Simulation summary

crystal; space group; system; functional; remark; result; expt.
AsO8VY2; I-4m2, no. 119; -; r2SCAN meta-GGA; -; "C_V,m at 50 K 30 J/(mol K); C_V,m at 100 K 96 J/(mol K); C_V,m at 200 K 178 J/(mol K); C_V,m at 298 K 220 J/(mol K); C_V,m at 600 K 271 J/(mol K); C_V,m at 1000 K 288 J/(mol K)"; -
YZn3; Pnma; -; r2SCAN meta-GGA; -; "distance to the convex hull 0.0 meV per atom; cohesive energy 2.54 eV per atom; density of states at the Fermi level 0.42 per eV per atom; bare Sommerfeld coefficient 4.00 mJ/(mol K²); density 6.56 g/cm^3"; -
FePd9Te2; P4/mmm, no. 123; -; r2SCAN meta-GGA; -; "distance to the convex hull 83 meV per atom; cohesive energy 4.00 eV per atom; density of states at the Fermi level 0.78 per eV per atom; bare Sommerfeld coefficient 22.2 mJ/(mol K²); density 11 g/cm^3; formation enthalpy with spin-orbit coupling -0.150 eV per atom"; -
GaMg2Pd5Si2; P4/mbm, no. 127; -; r2SCAN meta-GGA; -; "distance to the convex hull 69 meV per atom; cohesive energy 4.22 eV per atom; density of states at the Fermi level 0.31 per eV per atom; bare Sommerfeld coefficient 7.4 mJ/(mol K²); density 7.55 g/cm^3"; -
molybdenite (molybdenum(IV) sulfide) (MoS2); P6_3/mmc, no. 194; -; r2SCAN+rVV10; -; "300 K volume 18.22 Å^3/atom; crystal density (300 K) 4.86 g/cm^3; static bulk modulus B_0 40 GPa; volumetric elastic modulus at 0 K 39 GPa; volumetric elastic modulus at 300 K 37 GPa; isobaric heat capacity at 300 K 62.7 J/(mol K)"; volume = 17.73 Å³/atom (diffraction), density = 4.998 g/cm³ (molybdenite, 299 K), bulk modulus = 53.4 GPa (powder, energy-dispersive synchrotron XRD in a diamond anvil cell), heat capacity = 15.2 cal/(mol K) (298 K)
Ag9Ga2Sn; P4/mmm, no. 123; -; r2SCAN meta-GGA; -; "distance to the convex hull 45 meV per atom; cohesive energy 2.86 eV per atom; density of states at the Fermi level 0.31 per eV per atom; bare Sommerfeld coefficient 8.8 mJ/(mol K²); density 9.67 g/cm^3; formation enthalpy with spin-orbit coupling 0.034 eV per atom"; -
C6Mn2Y3; P6_3/m, no. 176; -; r2SCAN meta-GGA; -; "distance to the convex hull 15 meV per atom; cohesive energy 6.22 eV per atom; density of states at the Fermi level 0.19 per eV per atom; bare Sommerfeld coefficient 5.1 mJ/(mol K²); density 5.26 g/cm^3"; -
AgSc2Zr; P4/mmm, no. 123; -; r2SCAN meta-GGA; -; "distance to the convex hull 29 meV per atom; cohesive energy 4.27 eV per atom; density of states at the Fermi level 1.00 per eV per atom; bare Sommerfeld coefficient 9.48 mJ/(mol K²); density 5.49 g/cm^3"; -
Co2Y3; Pnnm, no. 58; -; r2SCAN meta-GGA; -; "distance to the convex hull 51 meV per atom; cohesive energy 4.40 eV per atom; density of states at the Fermi level 0.65 per eV per atom; bare Sommerfeld coefficient 7.60 mJ/(mol K²); density 5.50 g/cm^3"; density = 5.58 g/cm³ (single crystal, X-ray density, X-ray diffraction)
CuMgO2; Cmmm; -; r2SCAN+U; -; "distance to the convex hull 156 meV per atom; density of states at the Fermi level 0.23 per eV per atom; bare Sommerfeld coefficient 2.20 mJ/(mol K²); density 4.77 g/cm^3"; -
BaIrSn2; Cmcm, no. 63; -; r2SCAN meta-GGA; -; "distance to the convex hull 0.0 meV per atom; cohesive energy 4.53 eV per atom; density of states at the Fermi level 0.43 per eV per atom; bare Sommerfeld coefficient 4.08 mJ/(mol K²); density 8.78 g/cm^3; formation enthalpy with spin-orbit coupling -0.602 eV per atom"; -
Ta2Cr2CoNi; Amm2; -; r2SCAN meta-GGA; -; "distance to the convex hull 105 meV per atom; cohesive energy 5.44 eV per atom; density of states at the Fermi level 0.96 per eV per atom; bare Sommerfeld coefficient 13.56 mJ/(mol K²); density 12.23 g/cm^3; formation enthalpy with spin-orbit coupling -0.064 eV per atom"; -
La2Pt4Ge3As; P-4m2; -; r2SCAN meta-GGA; -; "distance to the convex hull 36 meV per atom; cohesive energy 5.53 eV per atom; density of states at the Fermi level 0.61 per eV per atom; bare Sommerfeld coefficient 14.3 mJ/(mol K²); density 11.45 g/cm^3; formation enthalpy with spin-orbit coupling -1.006 eV per atom"; -
Yb2Au3Sn2; R-3m; -; r2SCAN meta-GGA; -; "distance to the convex hull 0.0 meV per atom; cohesive energy 3.72 eV per atom; density of states at the Fermi level 0.60 per eV per atom; bare Sommerfeld coefficient 9.94 mJ/(mol K²); density 12.48 g/cm^3; formation enthalpy with spin-orbit coupling -0.756 eV per atom"; -
Bi2Ca6Pd; P-62m, no. 189; -; r2SCAN+rVV10; -; "distance to the convex hull 52 meV per atom; cohesive energy 3.28 eV per atom; density of states at the Fermi level 0.45 per eV per atom; bare Sommerfeld coefficient 9.54 mJ/(mol K²); density 4.59 g/cm^3; formation enthalpy with spin-orbit coupling -0.733 eV per atom"; -
Co3Rh2; I4/mmm, no. 139; (101) facet, 5.1 Å film; PBEsol+DMFT; -; coefficient of the T-linear term in the electronic heat capacity 108.65 mJ/(mol K²); -
Lu2ZrO5; Cmcm; -; r2SCAN meta-GGA; -; "phonon entropy at 50 K 12.0 J/(mol K); phonon entropy at 100 K 44.8 J/(mol K); phonon entropy at 200 K 112.8 J/(mol K); phonon entropy at 298 K 169.6 J/(mol K); phonon entropy at 600 K 292.0 J/(mol K); phonon entropy at 1000 K 389.6 J/(mol K)"; -
Ta2V; P4/mmm, no. 123; -; PBEsol+DMFT; -; coefficient of the T-linear term in the electronic heat capacity 13.731 mJ/(mol K²); -
stannite copper cadmium germanium sulfide (Cu2CdGeS4); -; -; r2SCAN meta-GGA; -; "phonon entropy at 50 K 33.6 J/(mol K); phonon entropy at 100 K 91.2 J/(mol K); phonon entropy at 200 K 187.2 J/(mol K); phonon entropy at 298 K 256.0 J/(mol K); phonon entropy at 600 K 388.8 J/(mol K); phonon entropy at 1000 K 488.8 J/(mol K)"; -
NbRu3Ta6; P2_1/m, no. 11; -; r2SCAN meta-GGA; -; "distance to the convex hull 24 meV per atom; cohesive energy 7.63 eV per atom; density of states at the Fermi level 0.48 per eV per atom; bare Sommerfeld coefficient 11.3 mJ/(mol K²); density 14.9 g/cm^3; formation enthalpy with spin-orbit coupling -0.328 eV per atom"; -
C2MoPr2; P4_2/mnm, no. 136; -; r2SCAN meta-GGA; -; "distance to the convex hull 0.0 meV per atom; density of states at the Fermi level 0.46 per eV per atom; bare Sommerfeld coefficient 5.45 mJ/(mol K²); density 7.42 g/cm^3"; -
Cu2P2Ti; P-3m1, no. 164; -; r2SCAN meta-GGA; -; "distance to the convex hull 0.0 meV per atom; cohesive energy 4.45 eV per atom; density of states at the Fermi level 0.18 per eV per atom; bare Sommerfeld coefficient 2.10 mJ/(mol K²); density 5.52 g/cm^3"; -
AgAlAu; P-6m2, no. 187; -; r2SCAN meta-GGA; -; "distance to the convex hull 110 meV per atom; cohesive energy 3.46 eV per atom; density of states at the Fermi level 0.30 per eV per atom; bare Sommerfeld coefficient 2.10 mJ/(mol K²); density 10.91 g/cm^3; formation enthalpy with spin-orbit coupling -0.178 eV per atom"; -
Al4Co25; I-43m, no. 217; -; r2SCAN+DMFT at 600 K with a fixed double counting; -; "share of the density of states projected onto magnetic ions at the poorer gap edge in dynamical mean-field theory (0 if there is no gap or a wide band sets it) 0.00 %; electronic heat capacity coefficient by DMFT 403 mJ/(mol K²)"; -
La2PdAu4Ga3; P-4m2; -; r2SCAN meta-GGA; -; "distance to the convex hull 75 meV per atom; cohesive energy 4.12 eV per atom; density of states at the Fermi level 0.56 per eV per atom; bare Sommerfeld coefficient 13.1 mJ/(mol K²); density 10.95 g/cm^3; formation enthalpy with spin-orbit coupling -0.727 eV per atom"; -
amorphous Al46Pb23Ge16Zr15 oxide; -; -; r2SCAN+rVV10; a learned potential made the glass; "lattice vibrational entropy at 300 K 2.38 k_B per atom; ZPE 74.9 meV per atom"; -
Ba4I3Pt; P2/c, no. 13; -; r2SCAN+rVV10; -; "distance to the convex hull 3 meV per atom; cohesive energy 3.86 eV per atom; density of states at the Fermi level 0.15 per eV per atom; bare Sommerfeld coefficient 2.88 mJ/(mol K²); density 5.47 g/cm^3; formation enthalpy with spin-orbit coupling -1.421 eV per atom"; -
NiAl3 with Bi substituted for 12 of the 24 Al atoms; -; -; r2SCAN meta-GGA; it fails the test of stability; "excess volume relative to the pure elements -3.93 %; formation energy (E_form) -0.104 eV/atom; energy above the convex hull of competing phases 0.30 eV/atom"; -
Au3Cd4K; P4/mmm, no. 123; -; r2SCAN, harmonic, at constant volume; -; molar heat capacity at constant volume at 298 K (harmonic, r²SCAN) 196.0 J/(mol K); -
PtSc6Sn2; P-62m, no. 189; -; r2SCAN meta-GGA; -; "distance to the convex hull 26 meV per atom; cohesive energy 4.81 eV per atom; density of states at the Fermi level 0.73 per eV per atom; bare Sommerfeld coefficient 15.39 mJ/(mol K²); density 5.70 g/cm^3; formation enthalpy with spin-orbit coupling -0.772 eV per atom"; -
CoMoP5Pd3; P2_1, no. 4; -; a learned potential, harmonic, on a structure that the potential relaxed and DFT didn't; -; "ω_upper/ω_lower of the lowest phonon gap (MLIP, 1 if none) 1; MLIP zero-point energy E_ZPE 45.8 meV per atom; MLIP vibrational entropy S_vib at 298 K 267 J/(mol K)"; -
MoPtRhW; Pmmm, no. 47; -; r2SCAN meta-GGA; -; "distance to the convex hull 41 meV per atom; cohesive energy 6.41 eV per atom; density of states at the Fermi level 0.62 per eV per atom; bare Sommerfeld coefficient 5.84 mJ/(mol K²); density 16.14 g/cm^3; formation enthalpy with spin-orbit coupling -0.226 eV per atom"; -